[r2SCAN] LiSc2O3 in C2/m: density = 3.90 g cm⁻³, decomposition energy ΔEd (compound minus competing phases) = 56 meV atom⁻¹, cohesion energy = 6.21 eV atom⁻¹, density of states at the Fermi level = 0.33 per eV per atom
[r2SCAN+rVV10 with HSE06 band edges] Au₂O(SeO₃)₂ in No. 32, C dopant on an O site, 2a site (0, 0, 0.69), in equilibrium with the host's decomposition products (remark: further charges may be stable): E_f(q = 0, EF = E_VBM) = 4.26 eV, E_f(q = -1, EF = E_VBM) = 7.46 eV, E_f(q = -2, EF = E_VBM) = 11.08 eV
[r2SCAN] Zr₂Ni₄GaSb in No. 164: electric field gradient (EFG) Vzz at zirconium nuclei = -3.89 ×10²¹ V/m², asymmetry parameter η of the Zr EFG tensor = 0.00, abs(CQ) for Zr = 16.5 MHz, highest-frequency Zr NQR line = 4.96 MHz, electric field gradient (EFG) Vzz at gallium nuclei = 12.3 ×10²¹ V/m², asymmetry parameter η of the Ga EFG tensor = 0.00
[r2SCAN] VS₂ in No. 119: net magnetization = 0.3 Bohr magnetons per atom
[r2SCAN] RhPd₂PtGa₂ in No. 26: occupation n_4s per Ga atom = 1.1, mean energy of the filled gallium 4s states measured from the Fermi level = -7.27 eV, occupation n_4p per Ga atom = 2.1, mean energy of the filled gallium 4p states measured from the Fermi level = -4.06 eV
[PBE0] monoclinic HfO2 in P21/c, Si on Hf's site next to Ti on Hf's site (remark: the host may rearrange around Si_Hf–Ti_Hf(+2)): charge-state transition level (+/2+) referenced to the VBM = 0.70 eV
[r2SCAN+rVV10 with HSE06 band edges] holmium arsenide (100) [Fm-3m] contact on scandium fluoride (100) [Pm-3m] (remark: this method failed a lab check: a barrier's change between two metals on one substrate; 4f levels left out): ΦBn = 0.81 eV, ΦBp = 7.99 eV
[HSE06] SrMg₃SiN₄ in No. 88, Si vacancy: charge-state transition level (3+/4+) referenced to the VBM = 0.16 eV, charge-state transition level (3+/4+) under the CBM = 3.60 eV, charge-state transition level (2+/3+) referenced to the VBM = 0.98 eV, charge-state transition level (2+/3+) under the CBM = 2.78 eV, charge-state transition level (+/2+) referenced to the VBM = 1.83 eV, charge-state transition level (+/2+) under the CBM = 1.93 eV
[r2SCAN] BiAlRhO₆ in No. 163, calculated at 600 K: a-axis lattice thermal conductivity = 5.6 W/(m·K), lattice thermal conductivity along the b axis = 5.6 W/(m·K), LTC along the c-axis = 5.1 W/(m·K)
[r2SCAN] Pd₁₃Ge₂ in No. 2: heat of formation = -0.2 eV atom⁻¹
[r2SCAN] Y₈ZnC₄ in No. 12: fractional change in magnetic moment per fractional change in volume = 2.47, inverse volume compressibility = 66.7 GPa
[r2SCAN] SmGa₂ in No. 191: second-order elastic constant C11 = 191 GPa, second-order elastic constant C12 = 52.2 GPa, second-order elastic constant C13 = 33.8 GPa, second-order elastic constant C33 = 123 GPa, second-order elastic constant C44 = 61.4 GPa
[r2SCAN] orthorhombic Sr₂Si in No. 62: rms displacement of Sr along the a axis at 298 K = 0.129 angstrom, u_rms(Sr) along b at 298 K = 0.128 angstrom, u_rms,∥c(Sr, 298 K) = 0.121 angstrom, rms displacement of Si along the a axis at 298 K = 0.123 angstrom, u_rms(Si) along b at 298 K = 0.115 angstrom, u_rms,∥c(Si, 298 K) = 0.114 angstrom
[r2SCAN] CuScSnSeS₂ in No. 63: effective hole mass parallel to b = 0.73 m_e, a-axis hole mass mh,a = 0.78 m_e, effective mass of holes in the c direction = 4.0 m_e
[r2SCAN] Li₂Pt₃Sb₂ in No. 160: heat of formation = -0.6 eV atom⁻¹
[r2SCAN+rVV10] Si₀.₈₄B₀.₁₆O₁.₉₂ glass (remark: a learned potential made the glass): longitudinal speed of sound = 5.43 km/s, transverse sound velocity = 3.27 km/s
[HSE06] Er2O2(CN2) in P-3m1 (remark: 4f levels left out): calculated minimum direct energy gap = 5.24 eV
[r2SCAN] Ba₂SmBiO₆ in No. 148: valence-band separation Ev1 − Ev2 = 0.03 eV
[r2SCAN] Mg₂ZrZn in No. 51: electric field gradient (EFG) Vzz at zirconium nuclei = -4.05 ×10²¹ V/m², asymmetry parameter η of the Zr EFG tensor = 0.17, abs(CQ) for Zr = 17.3 MHz, highest-frequency Zr NQR line = 5.15 MHz, electric field gradient (EFG) Vzz at zinc nuclei = -3.54 ×10²¹ V/m², asymmetry parameter η of the Zn EFG tensor = 0.68
[r2SCAN+rVV10 shifted to the HSE06 gap] Cs4Os2OCl10 in Pbca: n (E ∥ a, λ = 589 nm) = 3.38, index of refraction along b at a wavelength of 589 nm = 4.03, refractive index nc at 589 nm = 2.74
[HSE06] ordered CuGaTe₁.₅Se₀.₅(001) surface in No. 5, Cu-terminated, with Te beneath, from the bulk band edges: surface EA = 3.8 eV
[r2SCAN] La₂Ir₃GaAl₄ in No. 115: V/N = 19 A^3/atom
[r2SCAN + spin-orbit coupling] Na₂LaTcN₄ in No. 31: valence-band spin splitting = 2 meV, spin-splitting energy ΔE (CB) = 24 meV
[PBEsol] Nb₅Se₄ in No. 87, [001], [100] shear strain component = +1.5%: calculated band-gap energy = 0.0 eV; vs experiment: unstrained Nb5Se4 (I4/m): band gap 0 eV (a metal, no gap)